Simulation summary

r²SCAN shifted to the HSE06 gap gives magnesium bisulfate in No. 14 a refractive index in the long-wavelength limit of 1.54, a high-frequency dielectric constant of 2.38, an index of refraction at 589 nm of 1.55, a Δn(λ → ∞) of 0.029, a birefringence (λ = 589 nm) of 0.030 and a reciprocal dispersive power of 91.

r²SCAN+rVV10 predicts that C26H18Cl2N2Pd in No. 2 has a m*_DOS (electrons) of 2.8 m_0, an effective density of states for electrons at T = 300 K of 1.2e+20 cm⁻³, an E_CB2 − E_CB1 of 0.30 eV, a hole eff. mass of 2.7 m_0, a hole DOS effective mass of 2.9 m_0 and an effective density of states at the valence band edge at 300 K of 1.3e+20 cm⁻³.

DFT-r2SCAN predicts that lanthanum technetium nickel silicide (LaTcNiSi2) in No. 119 has a DOS at the Fermi level of 0.69 per eV per atom.

DFT-HSE06 gives sodium indium gallium telluride (Na2InGaTe4) in No. 82 (under an applied pressure of 8 GPa) a calculated minimum vertical band gap of 1.073 eV.

DFT-HSE06 predicts that (NH4)2Cu2P6O18·8H2O in No. 2 has a calculated bandgap energy of 4.50 eV.

DFT-r2SCAN gives palladium selenide (Pd7Se4) in No. 18 an average phonon frequency of the Pd atoms of 125 cm⁻¹ and an average phonon frequency of the Se atoms of 167 cm⁻¹.

DFT-HSE06 predicts that chromium uranium oxide (Cr2UO6) in No. 162 has a calculated bandgap energy of 2.82 eV.

DFT-r2SCAN gives Nb6FeGa2 in P-62m an average partial charge on niobium by Bader partitioning of 0.61 e, an average partial charge on iron by Bader partitioning of -1.36 e and an average partial charge on gallium by Bader partitioning of -1.14 e.

DFT-r2SCAN gives molybdenum phosphide (Mo5P6) in No. 189 a formation energy from the elements of -0.53 eV per atom.

r²SCAN shifted to the HSE06 gap + SOC gives thallium lead bromide (Tl6PbBr8) in No. 148 a direct absorption onset at α = 1 μm⁻¹ of 3.15 eV, a calculated absorption onset energy minus bandgap of 0.01 eV, a direct absorption onset at α = 10 μm⁻¹ of 3.25 eV, an α at 589 nm (direct transitions only) of 0.00 per μm and an ideal solar conversion efficiency of a 0.5 micron thick PV cell without phonon-assisted absorption of 3.1 %.

DFT-PBEsol predicts that Sc2ZnAl3 intermetallic in No. 166 (+0.75% equibiaxial strain in (0001)) has a wavenumber of the lowest-lying optical phonon at the Brillouin zone centre (negative if imaginary) of 114.2 cm⁻¹.

r²SCAN with HSE06 band edges predicts that N on Se's site in CuInSeS in Cc (in the growth that favours it most) has a formation energy ΔE_f with the Fermi level at the center of the bandgap of 2.84 eV.

r²SCAN+rVV10 gives GaSiAsS in No. 156 an rms displacement of S along c at 298 K of 0.123 Å and an rms thermal displacement of S atoms normal to the c axis at 298 K of 0.092 Å.

DFT-HSE06 gives gallium aluminum oxide (GaAl3O6) in No. 33 a net spin moment of 0.00 μB/atom.

DFT-r2SCAN predicts that lithium samarium europium oxide (LiSmEu2O4) in No. 62 (600 K) has a third- to second-order force ratio F_3/F_2 in percent at classical thermal displacements of 26, a percentage contribution of four-phonon processes to the scattering of heat-carrying phonons of 13 and a coherence contribution to lattice thermal conductivity in percent of 26.

DFT-r2SCAN gives a neutral As vacancy in Ga4As3N in P-43m (As-rich) an E_f (unrelaxed) of 2.86 eV.

DFT-r2SCAN predicts that MgAgGa2 in I4/mmm has a volume of 17.6 A^3/atom.

DFT-r2SCAN gives calcium rhodium aluminum silicide (CaRhAl4Si2) in No. 123 a real part of the dielectric constant at a wavelength of 633 nm of 6.4 and an imaginary part of the dielectric function at 633 nm of 23.

r²SCAN+rVV10 gives NdSbTe in No. 129 an imaginary dielectric function ε_2 (interband only) at 0.5 eV of 7.1, an imaginary dielectric function ε_2 (interband only) at 0.75 eV of 8.9, an imaginary dielectric function ε_2 (interband only) at 1 eV of 11, an imaginary dielectric function ε_2 (interband only) at 1.25 eV of 15, an imaginary dielectric function ε_2 (interband only) at 1.5 eV of 7.8 and an imaginary dielectric function ε_2 (interband only) at 2 eV of 5.5.

DFT-r2SCAN gives lanthanum platinum aluminum silicide (LaPt2AlSi) in No. 129 a reflectance at a wavelength of 450 nm of 39 %, a reflectance at a wavelength of 550 nm of 46 %, a reflectance at a wavelength of 633 nm of 51 % and a reflectance at a wavelength of 650 nm of 53 %.

DFT-r2SCAN gives CsHfZr3As2Te4 in Pm an ω_p,a of 3.68 eV, a b-axis plasma energy ħω_p of 3.43 eV, a plasma frequency ω_p along c of 0.33 eV and a middle plasma frequency divided by the lowest of 10.5.

r²SCAN+rVV10 predicts that P-6m2 MoP(10-10)/Fm-3m PbSe(100) has a minimum interfacial distance of 2.45 Å.

r²SCAN+rVV10 gives I41/amd Sn(100) on Fm-3m GeTe(110) a minimum interfacial distance of 2.88 Å and an interface dipole Δ of -0.47 eV.

r²SCAN+rVV10 gives silver antimonide (AgSb4) in No. 14 a DOS at the Fermi level of 0.33 per eV per atom.

r²SCAN + SOC predicts that TlF3 in Im-3 has a magnitude of the valence-band spin splitting of 0.00 meV, a linear-in-k valence-band spin-splitting parameter of 0.00 eV Å, an energy separation of the spin-split conduction bands of 0.00 meV and a CB spin-splitting coefficient α of 0.00 eV Å.

r²SCAN+rVV10 gives OsTl2Br4Cl2 in No. 12 a V_zz at the Cl nucleus of 15.0 ×10²¹ V/m², an electric field gradient asymmetry η at the chlorine nucleus of 0.01, a Cl quadrupolar coupling constant C_Q (absolute value) of 29.7 MHz and a highest ν_NQR(Cl) of 14.8 MHz.

r²SCAN+rVV10 gives Pr(HPO3)(H2PO2)·2H2O in P212121 a C11 of 47.5 GPa, a C12 of 4.4 GPa, a C13 of 9.3 GPa, a C22 of 107 GPa, a C23 of 0.2 GPa and a C33 of 32.0 GPa.

DFT-r2SCAN gives Pt8Al in I4/mmm an unscreened Drude plasma energy of 6.39 eV, a lowest unscreened intraband plasma energy over electric-field directions of 6.15 eV, a LSPR quality factor −ε′/ε″ (λ = 633 nm) of 0.68, a solar absorptance α_s (opaque) of 26 %, a T_vis of a 10 nm film of 20 % and a hyperbolic spectral bandwidth Δ(ħω) of 0.00 eV.

r²SCAN+rVV10 predicts that ReOBr4 in I4/m has an abs(m_spin) on Re (SOC) of 0.35 μ_B and a total spin magnetization with SOC of 0.94 μB per formula unit.

DFT-PBEsol gives calcium manganese germanide (CaMn2Ge2) in No. 139 a volume of 16.7 A^3/atom. In the lab, CaMn2Ge2 (I4/mmm) shows a volume of 18.92 Å³/atom (diffraction).

DFT-r2SCAN gives YPt4GaAl2 intermetallic in No. 166 an average partial charge on yttrium by Bader partitioning of 1.88 e, an average partial charge on platinum by Bader partitioning of -1.72 e, an average partial charge on gallium by Bader partitioning of 0.91 e and an average partial charge on aluminum by Bader partitioning of 2.05 e.

DFT-HSE06 gives calcium lead hafnium oxide (Ca7PbHf12O32) in No. 8 a calculated bandgap energy of 4.82 eV.